Computed values

| Compound | Symmetry | Case | Theory | Result | measured |
|---|---|---|---|---|---|
| NbFeB | #189 | - | DFT-r2SCAN | density 7.94 g/cm³; energy above competing phases 62 meV/atom; cohesive energy 6.27 eV/atom; states at Fermi level 0.40 per eV per atom | - |
| GdFeBr | #164 | - | r2SCAN+rVV10 | volume 24.0 Å³ per atom | - |
| La<sub>4</sub>Al | #87 | - | DFT-r2SCAN | volume 31.8 Å³ per atom | - |
| cassiterite (SnO<sub>2</sub>) | - | +1% uniaxial strain along [001] | rigid-ion Morse (force field) | lowest optical phonon at the zone centre (negative if imaginary) 171.5 cm⁻¹ | - |
| Rb2CoPdF6 | Fm-3m | - | r2SCAN+U | density 4.95 g/cm³ | - |
| Sr2WO5 | C2/m | no spin | DFT-r2SCAN | volume 13.5 Å³ per atom | - |
| ScRhO3 | R3c | - | vdW-DF-cx | volume 11.0 Å³ per atom | - |
| antifluorite K<sub>2</sub>Se | #225 | - | DFT-PBEsol | mean electron mass 0.32 electron masses | - |
| Hf<sub>2</sub>TiC<sub>3</sub> | #164 | - | DFT-r2SCAN | resistivity at 300 K 14.2 μΩ cm | - |
| TiVSnS6 | - | sheet, +1% biaxial strain in its plane | DFT-PBEsol | work function 5.89 eV | - |
| ZnSiN<sub>2</sub> | #160 | +3% biaxial strain in the (11-20) plane | GLLB-SC | calculated smallest direct gap 1.453 eV | - |
| rutile-type SiO<sub>2</sub> | - | +1% uniaxial strain along [100] | RPBE+D3 | energy relative to the unstrained cell 0.651 meV/atom; uniaxial stress, positive in tension 2.923 GPa | - |
| diamond cubic Si | #227 | at 6 GPa | SCC-DFTB (tight binding) | calculated band gap 1.89 eV | Si (diamond cubic, Fd-3m) at ambient pressure: band gap 1.1 eV |
| KAgO<sub>2</sub> | #12 | - | DFT-r2SCAN | density 4.57 g/cm³; energy above competing phases 12 meV/atom; cohesive energy 3.12 eV/atom | - |
| CsBa<sub>2</sub>InPa<sub>2</sub>O<sub>9</sub> | #164 | temperature: 300 | self-consistent phonons (a learned potential corrected by r2SCAN, on DFT's structure as the potential relaxed it when warm) | lowest static frequency in the superlattice at 300 K by SCPH in a potential corrected to r2SCAN 39 cm⁻¹; static frequency of the softest mode that doubles the cell at 300 K by SCPH in a potential corrected to r2SCAN 39 cm⁻¹; static frequency of the lowest optical mode at Γ at 300 K by SCPH in a potential corrected to r2SCAN 67 cm⁻¹; static frequency of the lowest optical mode at Γ, if it's polar, at 300 K by SCPH in a potential corrected to r2SCAN 67 cm⁻¹; anharmonicity σ at 300 K by SCPH in a potential corrected to r2SCAN 0.22; volume at 300 K by SCPH in a potential corrected to r2SCAN 16.76 Å³ per atom | - |
| Sc<sub>2</sub>Ge | #194 | - | DFT-r2SCAN | elastic constant C33 152.7 GPa; elastic constant C44 56.62 GPa; Poisson's ratio (Hill average) 0.322; longitudinal speed of sound in a polycrystal 5.356 km/s; transverse speed of sound in a polycrystal 2.747 km/s; elastic Debye temperature 340.1 K | - |
| La<sub>3</sub>MgGa<sub>3</sub>Si<sub>2</sub>O<sub>14</sub> | #150 | - | DFT-PBEsol | largest coupling of a shear thickness vibration 0.1 %; largest transverse coefficient e31,f of a clamped film 0.23 C/m²; largest harvesting figure e31,f²/ε 0.3 GPa | - |
| CaAs | #189 | - | DFT-HSE06 | calculated band gap 0.39 eV | - |
| KBrF<sub>4</sub> | #140 | - | DFT-HSE06 | calculated least direct gap 5.14 eV | - |
| AlB<sub>5</sub>N<sub>6</sub> | #155 | +2% biaxial strain in the (0001) plane, other dimensions held | LAK | calculated band gap 4.38 eV | - |
| Ca<sub>2</sub>CoTeO<sub>6</sub> | #14 | - | PBEsol+DMFT at 600 K | magnetic ions' share of the states at the poorer edge of the gap by DMFT, taken as 0 if there is no gap or a wide band sets it 18 %; mean lasting moment of the Co atoms by DMFT 2.9 μB | - |
| CsNaLa2O4 | P-1 | - | DFT-HSE06 | calculated band gap 4.71 eV | - |
| TlGaCl<sub>4</sub> | #88 | - | DFT-r2SCAN | highest vibration at Γ, without the longitudinal shift 356 cm⁻¹; strongest Raman line between 120 and 400 cm⁻¹ 335 cm⁻¹; scattering efficiency of the strongest Raman line between 120 and 400 cm⁻¹ 214.8 10⁻⁹ per cm and steradian; scattering efficiency of all the Raman lines between 120 and 400 cm⁻¹, longitudinal ones aside 607.0 10⁻⁹ per cm and steradian; share of the strongest Raman line between 120 and 400 cm⁻¹ in the spectrum's area 26 % | - |
| chalcopyrite LiGaTe<sub>2</sub> | - | at 2 GPa | DFT-r2SCAN | mean electron mass 0.44 electron masses | - |
| MgMnFe<sub>4</sub>O<sub>8</sub> | #12 | - | r2SCAN+U | net moment 0.36 μB per atom | - |
| Sr<sub>3</sub>GeNb<sub>2</sub>O<sub>10</sub> | #63 | - | DFT-r2SCAN | net moment 0.00 μB per atom | - |
| AgBiS<sub>2</sub> | #152 | - | r2SCAN+rVV10 | volume 22.6 Å³ per atom | AgBiS2 (P-3m1): volume 22.79 Å³/atom (diffraction) |
| Mn3O2(PO4)2 | P-1 | - | r2SCAN+U | density 3.83 g/cm³ | - |
| LaAlSi | #187 | - | DFT-r2SCAN | energy of formation -0.73 eV per atom | - |
| SrSn<sub>2</sub>Si<sub>2</sub> | #164 | - | DFT-PBEsol | lowest optical phonon at the zone centre (negative if imaginary) 86.20 cm⁻¹; resistivity from phonons at 300 K (in the basal plane) 18.13 μΩ cm; resistivity from phonons at 300 K (along c) 73.14 μΩ cm; electron-phonon coupling constant λ 0.345 | - |
| HfTiS<sub>4</sub> | #10 | two-dimensional structure, 1 layer | DFT (LDA) | calculated band gap 0.29 eV | - |
| normal spinel MgAl<sub>2</sub>O<sub>4</sub> | - | - | DFT-PBEsol | lowest optical phonon at the zone centre (negative if imaginary) 253.3 cm⁻¹; mean lattice thermal conductivity at 300 K 33.36 W/(m K); mean lattice thermal conductivity at 300 K with a single isotope of each element 33.76 W/(m K) | thermal conductivity 15.1 W/(m K) (spinel, ceramic) |